First-principles data

BEEF-vdW run on SrGaTaO5 (C2/c) finished: computed minimum vertical band gap = 3.779 eV
HSE12 run on BaSnV2O8 (barium tin vanadium oxide) (#164), at the lattice parameters of BaTiV2O8 finished: computed minimum vertical band gap = 5.531 eV
r²SCAN run on Cd4BeMgSe2Te4 (#5), -1% [010] uniaxial strain finished: computed minimum vertical band gap = 1.452 eV
HSE run on YNaSSe (#160), +4.5% shear, axes [0001] and [1-100] finished: computed minimum vertical band gap = 3.820 eV, median photon energy hν for optical transitions = 7.004 eV, total energy per atom referenced to zero strain = 3.724 meV/atom, shear stress τ = 1.128 GPa
HISS run on GaInB2N4 (#160) finished: computed minimum vertical band gap = 2.611 eV
HSE run on K2SnSe3 (potassium tin selenide) (#2), ε_biax = -0.5% in the (001) plane finished: computed minimum vertical band gap = 2.653 eV
HSE run on BaPb2V6O18 (C2), +4.5% shear strain between [001] and [010] finished: computed minimum vertical band gap = 4.149 eV, total energy per atom referenced to zero strain = 1.785 meV/atom, shear stress τ = 0.839 GPa
HSE run on ThOsH6 (thorium osmium hydride) (#166) finished: computed minimum vertical band gap = 3.695 eV
rev-vdW-DF2 run on Tl2PbCaSe2Br2 (#160) finished: computed minimum vertical band gap = 1.293 eV
SOGGA run on Al3In2P3As2 (#8), (010) face, film thickness 6.1 Å finished: computed minimum vertical band gap = 0.690 eV
WC run on Mg2Si (magnesium silicide) (#225), +2% [111] uniaxial strain (remark: doubtful: the gap is so narrow that the bands may be crossed or inverted) finished: computed minimum vertical band gap = 1.647 eV; vs measured: unstrained Mg2Si (Fm-3m): smallest direct gap = 2.17 eV (roughly, at 77 K, by reflectivity)
HSE12 run on CS2 (R-3c) finished: computed minimum vertical band gap = 4.589 eV